Computed values

Calculations on AcCuTeO6 in P312 with PBEsol yield an elastic constant C44 of 56.90 GPa, a largest local spin magnetic moment μ_spin of 0.930 Bohr magnetons, a ν_VRH of 0.330, a polycrystalline longitudinal sound velocity of 5.323 km/s, a S-wave velocity of the polycrystalline material of 2.682 km/s and a θD from elastic constants of 373.0 K.
Calculations on BaZnAlF7 in P21/c with r2SCAN yield a volume of 12.7 Å³ per atom.
Calculations on SrCuAlTe3 in P21/m with r2SCAN+rVV10 yield an elastic constant C11 of 54.0 GPa, an elastic constant C12 of 25.7 GPa, an elastic constant C13 of 35.4 GPa, an elastic constant C22 of 92.8 GPa, an elastic constant C23 of 28.9 GPa and an elastic constant C33 of 86.6 GPa.
Calculations on CaC2-type SrC2 (under biaxial strain of +2.4% in the (110) plane, other dimensions fixed) with HSE06 yield an average nearest-neighbour interatomic distance of 1.787 angstrom, a shortest C nearest-neighbour distance of 1.255 angstrom and a maximum distance from C to its first-shell neighbors of 1.255 angstrom.
Calculations on LaSc2Ga3 in P4/mmm with r2SCAN yield an unscreened intraband plasma energy of 3.37 eV, a minimum principal-axis bare plasma energy ħω_p,min of 1.99 eV, a lowest volume plasmon energy Ep of 13.40 eV, a plasmonic quality factor −ε1/ε2 at 633 nm of 0.17, a solar absorptance αs (opaque) of 39 % and a daylight transmission at 10 nm thickness of 21 %.
With r2SCAN, we obtain for GaAm2SbO7 in Imma an Am-projected spin moment magnitude from a calculation with spin-orbit coupling of 5.16 Bohr magnetons and a net spin moment μS from a spin-orbit calculation of 11.70 μB per formula unit.
With r2SCAN, we obtain for Ba4SrAu2S7O in Cm a directionally averaged hole effective mass (harmonic mean) of 0.831 mₑ and an energy of mixing ΔE_mix (reference states: Ba4SrAu2O8 and Ba4SrAu2S8, both in space group I4/mmm) of 32.10 meV atom⁻¹.
Calculations on Sr8AuN4 in R-3m with MACE-MPA-0 (machine-learned potential) yield an elastic constant C44 of 10.54 GPa, a ν_VRH of 0.280, a polycrystalline longitudinal sound velocity of 3.655 km/s, a S-wave velocity of the polycrystalline material of 2.022 km/s and a θD from elastic constants of 218.7 K.
Calculations on a Co-on-As substitution in KCu4AsS4 in P21 with HSE06 yield a (0/-) thermodynamic transition level above the valence band edge of 0.54 eV, a (0/-) thermodynamic transition level below the conduction band edge of 1.71 eV, a (-/2-) thermodynamic transition level above the valence band edge of 2.22 eV and a (-/2-) thermodynamic transition level below the conduction band edge of 0.03 eV.
Calculations on YCuOSe in P4/nmm (at a pressure of 5 GPa) with r2SCAN (remark: without LO-TO splitting) yield an ω_max(Γ) of 551 cm^-1.
Calculations on BaNiZnF6 in P312 with M05-2X yield a largest local spin magnetic moment μ_spin of 1.829 Bohr magnetons.
With r2SCAN+rVV10, we obtain for In6IBr5 in C2/m an E_form of -0.64 eV/atom.
Calculations on 4Hb-TaSe2 with r2SCAN+rVV10 (remark: metallic, and in good metals electrons carry most of the heat) yield a bulk modulus divided by modulus of rigidity of 1.50, a longitudinal wave speed cL of 3.18 km/s, a transverse elastic wave velocity vt of 1.89 km/s, an average sound velocity of 2.09 km/s, a θD of 222 K and a minimum lattice thermal conductivity of 0.49 W m⁻¹ K⁻¹. Experimentally, TaSe2 (1T, commensurate CDW (star-of-David), triclinic AC stacking, P-1) has a Debye temperature of 206 K (single crystal, calorimetric, specific heat).
Calculations on Pb2VO(AsO4)2 in P21/c with r2SCAN+U yield an effective density of states in the valence band at 300 K of 9.2e+19 per cm³, an E(VB) − E(VB−1) in the spin channel of the valence-band maximum of 0.00 eV and a splitting between the highest spin-up and highest spin-down valence states of 0.78 eV.
With r2SCAN, we obtain for Cr2PdAu8 in Immm a Cr-projected spin moment magnitude from a calculation with spin-orbit coupling of 3.64 Bohr magnetons.
With r2SCAN, we obtain for a dilute Co dopant in Ti3AlC4 in Pm-3m (remark: it replaces Al) a ΔH_soln (at solute saturation) of 1.04 eV, a volume difference relative to the pure host of -3.0 Å³ per solute atom and a solute magnetic moment of 1.4 Bohr magnetons.
With r2SCAN, we obtain for La2AgAuSi2 in P-6m2 an E_form of -0.78 eV/atom.
With r2SCAN, we obtain for Ca4Zr3TaN8 in R-3m a R(450 nm) of 31 %, a R(550 nm) of 23 %, a R(633 nm) of 17 % and a R(650 nm) of 16 %.
With r2SCAN, we obtain for TlCu6O8Br in Fm-3m an imaginary part of the dielectric constant due to interband transitions at 3 eV of 5.0 and an imaginary part of the dielectric constant due to interband transitions at 5 eV of 5.7.
With r2SCAN+U shifted to the HSE06 gap, we obtain for CrPu(BO3)2 in R-3 a refractive index perpendicular to the c axis at 589 nm of 1.95 and a refractive index along the c axis at 589 nm of 1.90.
With PBEsol, we obtain for InGa4Al3Sb8 in R3m a volume of 29.5 Å³ per atom.
With r2SCAN-L, we obtain for Ag2Cu2Sn in I4mm an E_form of 0.15 eV/atom.
Calculations on ZnVP2O7 in P-1 with r2SCAN+U yield a magnetic Curie temperature of 3.4 K, a T_ord (mean field) of 4.9 K, a Weiss temperature of 4.9 K, a spin-wave bandwidth of 1.4 meV, a spin-wave exchange stiffness D of 3.4 meV Å² and an exchange stiffness of 0.03 pJ/m.
Calculations on YMn2GeSi in I4mm with r2SCAN yield a shear elastic modulus of 60 GPa and an E-modulus of 147 GPa.
Calculations on Fe3Al4 in I4/mmm with r2SCAN yield a d ln M/d ln V of 0.74 and an inverse volume compressibility of 141 GPa.
Calculations on NiAs-type IrSb with r2SCAN+rVV10 yield a total magnetic moment per atom of 0.00 Bohr magnetons per atom.
With r2SCAN, we obtain for GeSBrCl in Pna21 a total magnetic moment per atom of 0.00 Bohr magnetons per atom.
With r2SCAN, we obtain for Be2ZnAs2 in P-4m2 a volume of 16.7 Å³ per atom.
Calculations on BaYCuTe3 in Cmcm with r2SCAN and r2SCAN+rVV10 yield an ion-clamped dielectric constant of 8.12, an ε_ion of 7.37, a n of 2.85, a Δn of 0.190, a sub-bandgap reflectance of 0.231 and an electronic polarizability volume of 31.1 Å³ per formula unit.
Calculations on Sr2RhIrIn4 in Amm2 with r2SCAN yield an electron occupation of the 5p subshell per indium atom of 2.2 and a band center ε_5p − EF of occupied In states of -2.61 eV.
With r2SCAN with spin–orbit coupling, we obtain for BaSe2 in C2/c (remark: The undoped crystal's own electrons and holes change the coefficient by 10 μV/K or more up to 10¹⁹ per cm³ at 900 K, and the second set's often at heavier doping and lower temperature too. Those values, of which some even have their sign reversed, hang on the gap, and on giving electrons and holes the same relaxation time. r2SCAN usually makes a gap too narrow. HSE06 gives these bands a gap of 1.58 eV) a ratio of electrical conductivity to relaxation time along the highest-conductivity axis at 600 K without doping of 0.0042 ×10¹⁸ per Ω m s, a ratio of electrical conductivity to relaxation time along the highest-conductivity axis at 900 K without doping of 0.21 ×10¹⁸ per Ω m s, a second-largest principal value of intrinsic σ/τ at 600 K of 0.0012 ×10¹⁸ per Ω m s and a second-largest principal value of intrinsic σ/τ at 900 K of 0.057 ×10¹⁸ per Ω m s.
With r2SCAN, we obtain for SiO2 in Pbca a shear elastic modulus of 208 GPa and an E-modulus of 504 GPa. When SiO2 (amorphous) is measured, the Young's modulus is 73 GPa (bulk). When SiO2 (amorphous, glass) is measured, the shear modulus is 31 GPa.